We ran r2SCAN+U on Mn4OF6 (P63mc, hexagonal) and found that its largest spin moment within a sphere is 4.13 μB, its mean spin splitting in the top 1 eV of filled states is 0.006 eV, its mean spin splitting in the bottom 1 eV of empty states is 0.033 eV and its best other order less best altermagnet is 1.2 meV per magnetic atom.
Experiment gives MnGa2Se4 (I-4) an ordered moment of 4.8 μB (for Mn, neutron powder diffraction at 4.2 and 3 K). We ran r2SCAN on defect chalcopyrite MnGa2Se4 and found that its largest spin moment within a sphere is 4.30 μB.
When CeCoOSe2 (C2/m, monoclinic) is calculated with r2SCAN, the largest spin moment within a sphere is 2.33 μB.